With DFT-r2SCAN, we obtain for Ti₂Pd₃Cu₂ (space group C2/m) a convex hull distance ΔE_hull of 50 meV per atom, an atomization energy per atom of 4.66 eV per atom, a total DOS at the Fermi energy of 0.53 per eV per atom, a bare electronic specific heat coefficient γ of 8.75 mJ/(mol K²) and a density ρ of 9.11 g/cc.
With r2SCAN+rVV10, harmonic, at constant volume, we obtain for Ba₂SnS₄ (space group P2₁/c) a harmonic heat capacity at 298 K by r2SCAN of 163.1 J/(mol K).
With r2SCAN+U, we obtain for HfVO₄ (space group P2/c) a S_vib(50 K) of 4.8 J/(mol K), a S_vib(100 K) of 20.4 J/(mol K), a S_vib(200 K) of 61.8 J/(mol K), a S_vib(298 K) of 100.2 J/(mol K), a S_vib(600 K) of 187.8 J/(mol K) and a S_vib(1000 K) of 259.8 J/(mol K).
With r2SCAN+rVV10, we obtain for Ba8P5 (space group C2/m) a convex hull distance ΔE_hull of 98 meV per atom, an atomization energy per atom of 3.85 eV per atom, a total DOS at the Fermi energy of 0.21 per eV per atom, a bare electronic specific heat coefficient γ of 6.5 mJ/(mol K²) and a density ρ of 3.66 g/cc.
With DFT-r2SCAN, we obtain for Zr₂TiRh₂In₃ (space group Amm2) a convex hull distance ΔE_hull of 20 meV per atom, an atomization energy per atom of 4.90 eV per atom, a total DOS at the Fermi energy of 0.40 per eV per atom, a bare electronic specific heat coefficient γ of 7.52 mJ/(mol K²) and a density ρ of 8.41 g/cc.
With PBEsol+DMFT, we obtain for Ti2WAl2 (space group C2/m) a Sommerfeld coefficient γ of 10.735 mJ/(mol K²).
Calculations on PdSO₄ (space group P4₂/m) with DFT-r2SCAN yield a S_vib(50 K) of 9.6 J/(mol K), a S_vib(100 K) of 28.8 J/(mol K), a S_vib(200 K) of 67.2 J/(mol K), a S_vib(298 K) of 100.8 J/(mol K), a S_vib(600 K) of 180.0 J/(mol K) and a S_vib(1000 K) of 249.0 J/(mol K).
With PBEsol+DMFT, we obtain for Co₂PtCu (space group P4mm) a Sommerfeld coefficient γ of 81.40 mJ/(mol K²).
Calculations on Pd₃Sn in which gold replaces 5 of 15 palladium atoms with DFT-r2SCAN (remark: it fails the test of stability) yield a relative volume of formation of -10.21 %, an energy of formation ΔE_f of -0.3794 eV/atom and an energy with respect to the most stable combination of other phases of 0.0542 eV/atom.
With PBEsol+DMFT, we obtain for Y₂Ti₂Rh₃ (space group R3̄m) a Sommerfeld coefficient γ of 11.711 mJ/(mol K²).
Calculations on FeSeS (space group P2₁/c) with DFT-r2SCAN yield a Cv (T = 50 K) of 6.0 J/(mol K), a Cv (T = 100 K) of 27.3 J/(mol K), a Cv (T = 200 K) of 54.9 J/(mol K), a Cv (T = 298 K) of 64.5 J/(mol K), a Cv (T = 600 K) of 72.0 J/(mol K) and a Cv (T = 1000 K) of 73.8 J/(mol K).
With DFT-r2SCAN, we obtain for Pd₆Cu₅Zn (space group Cmmm) a convex hull distance ΔE_hull of 0.0 meV per atom, an atomization energy per atom of 4.03 eV per atom, a total DOS at the Fermi energy of 0.24 per eV per atom, a bare electronic specific heat coefficient γ of 6.7 mJ/(mol K²) and a density ρ of 10.62 g/cc.
With DFT-r2SCAN, we obtain for InGa7As8 (space group F-43m) an equilibrium volume at 300 K of 23.61 Å³/atom, a density at 300 K of 5.28 g/cc, a static bulk modulus B_0 of 70 GPa, a bulk modulus B at 0 K of 69 GPa, a bulk modulus B at 300 K of 68 GPa and an isobaric heat capacity at 300 K of 374 J/(mol K).
Calculations on LaCd3As3 (space group Cmcm) with r2SCAN, harmonic, at constant volume yield a harmonic heat capacity at 298 K by r2SCAN of 168.7 J/(mol K). Experimentally, LaCd3As3 (hexagonal ScAl3C3-type, P63/mmc) has a heat capacity of 170 J/(mol K) (single crystal, 300 K, relaxation calorimetry).
Calculations on CeYbSe₃ (space group Cmcm) with r2SCAN+rVV10 yield an atomization energy per atom of 5.02 eV per atom, a total DOS at the Fermi energy of 1.63 per eV per atom, a bare electronic specific heat coefficient γ of 19.25 mJ/(mol K²) and a density ρ of 6.99 g/cc.
With a learned potential, harmonic, at constant volume, without any electrons' part, on a structure that the potential relaxed and DFT didn't, we obtain for Ni5CuGeSi (space group P4/mmm) (element: Ge) a harmonic heat capacity at 298 K by a learned potential of 182.4 J/(mol K).